First-principles data

compound & symmetry & system & method & remark & result & observed \\
\hline
rhombohedral Co1 I12 Tb7 & R-3 & temp. 600 K & r2SCAN+rVV10 & - & intragrain lattice thermal conductivity along a for a grain size of 100 nm 0.31 W/mK; κL along b in a single 100 nm grain 0.31 W/mK; intragranular κ_lat along the c axis (grain size 100 nm) 0.34 W/mK & - \\
triclinic ZnC6H2O4N2·2H2O & P-1 & S at the O position, 2i, frac. coords. 0.34 0.63 0.32, atomic μ fixed by the host's decomposition phases & r2SCAN+rVV10 with HSE06 band edges & - & formation energy in the +1 charge state with the Fermi level at the valence band maximum 0.00 eV; formation energy in the 0 charge state with the Fermi level at the valence band maximum 1.14 eV & - \\
SrLaSn6 & P4/mmm & - & DFT-r2SCAN & - & spectral extent of optical hyperbolicity 0.00 eV; mean interband ε″ (800–2500 nm) 63 & - \\
tetragonal Ga2 Ge1 Zr1 & I4/mmm & - & DFT-r2SCAN & - & ρλ perpendicular to the c-axis 10.97 10⁻¹⁶ Ω m²; product of resistivity and electron mean free path along the c direction 9.888 10⁻¹⁶ Ω m² & - \\
monoclinic Ag6 O7 Si2 & P21 & - & DFT-r2SCAN & - & atomic volume 13.8 Å^3/atom & volume 13.73 Å³/atom (diffraction) \\
hexagonal Mg2 O5 Sc2 & P63/mmc & - & MS2 & - & electron effective mass m* 0.80 m_0 & - \\
rhombohedral Co3 Ir1 Sc2 & R-3m & - & DFT-r2SCAN & - & ΔHf -0.49 eV/atom & - \\
rhombohedral Li2 O11 Ta4 & R-3c & - & DFT-r2SCAN & - & ωLO,max 917 cm-1 & - \\
SnO2(101) covered by NiAl(110) & - & - & r2SCAN+rVV10 & the interface didn't stay intact; this method failed its lab check & work of separation W_sep 2.48 J m-2; work of adhesion (capped at twice the metal surface energy) 2.48 J m-2; angle of contact 76 deg & - \\
In7SbSi8O28 & C2 & - & r2SCANh & - & calculated fundamental gap including spin–orbit effects 3.34 eV; ρ 5.03 g/cm^3; energy relative to competing phases 22 meV per atom & - \\
monoclinic Br1 H1 K1 O1 Rb1 & P21/m & - & r2SCAN+rVV10 shifted to the HSE06 gap & - & static index of refraction (electronic only) 1.58; ε_inf 2.49; index of refraction at 589 nm 1.60; birefringence Δn at long wavelengths 0.009; birefringence value (Δn) at λ = 589 nm 0.007; Abbe number (νd) 44 & - \\
Fe2Mn0.75V0.25Al & I4/mmm & random alloy & DFT-r2SCAN & The cell didn't keep the structure that is given, since it was strained by 11%, so its values are those of a distorted form & mean magnitude of ms(Fe) inside atomic spheres 2.47 Bohr magnetons; mean magnitude of ms(Mn) inside atomic spheres 3.22 Bohr magnetons; mean magnitude of ms(V) inside atomic spheres 0.82 Bohr magnetons & - \\
orthorhombic Cu5 Pd6 Zr1 & Cmmm & - & DFT-r2SCAN & - & absorption cross section per unit volume of a small sphere in water from 400 to 700 nm 13 μm²/μm³; absorption cross section per unit volume of a small sphere in water from 700 to 1350 nm 4.7 μm²/μm³ & - \\
PbEuTe2 & P4/mmm & - & r2SCAN+rVV10 & - & n(Pb 6s) per atom summed over filled states 1.9; occupied Pb 6s band centre relative to the VBM -8.53 eV; n(Pb 6p) per atom summed over filled states 1.8; n(Eu 5d) per atom summed over filled states 1.4; n(Eu 4f) per atom summed over filled states 6.9; occupied Eu 4f band centre relative to the VBM -0.14 eV & - \\
trigonal La1 O8 P2 Y1 & P-3m1 & - & DFT-r2SCAN & - & atomic volume 14.3 Å^3/atom & - \\
tetragonal ordered Ba0.25Sr0.75TiO3 & I4mm & - & DFT-r2SCAN & - & (∂Eg/∂T)_V at room temperature 0.23 meV/K; band gap ZPR at fixed lattice parameters -347 meV; fixed-lattice el-ph ΔEg(300 K) including ZPR -274 meV & - \\
α-Al2O3 & R-3c & O vacancy defect neighboring Hf at the Al position & PBE0 & - & triple donor level (3+/2+) above Ev 2.95 eV; double donor level (2+/+) above Ev 3.70 eV; donor level (+/0) above Ev 5.84 eV; acceptor level (0/-) above Ev 6.95 eV; double acceptor level (-/2-) above Ev 7.67 eV; triple acceptor level (2-/3-) above Ev 8.12 eV & - \\
tetragonal Pd4 Pt4 Rh1 & I4/mmm & - & DFT-r2SCAN & - & magnetic ordering (Curie) temperature 508 K; mean-field critical temperature 630 K; paramagnetic Curie–Weiss temperature 533 K; bandwidth of spin-wave excitations 931 meV & - \\
triclinic Au3 Ge2 Sb2 & P-1 & - & DFT-r2SCAN & - & calculated fundamental gap including spin–orbit effects 0.00 eV & - \\
monoclinic Al2 Ca3 Sn4 & C2/m & - & DFT-r2SCAN & - & reflectance (λ = 450 nm) 57 %; reflectance (λ = 550 nm) 54 %; reflectance (λ = 633 nm) 53 %; reflectance (λ = 650 nm) 53 % & - \\
tetragonal Au5 Ta1 & P4/mmm & - & DFT-r2SCAN & - & Fermi-level DOS including spin-orbit effects 0.45 per eV per atom & - \\
tetragonal Au1 Sc2 Tl1 & P4/mmm & - & optB88-vdW & - & ΔHf -0.59 eV/atom & - \\
tetragonal Ag1 K5 O2 S1 & P4/mmm & S vacancy defect & DFT-HSE06 & further charges may be stable & double donor level (2+/+) above Ev 1.34 eV; double donor level (2+/+) below Ec 1.60 eV; donor level (+/0) above Ev 2.21 eV; donor level (+/0) below Ec 0.73 eV & - \\
trigonal Cu1 Ni1 Rh4 & P3m1 & ε = -2.4% along [0001], all other strain components zero & SCAN+rVV10 & - & magnetic moment 0.35 μB/atom & - \\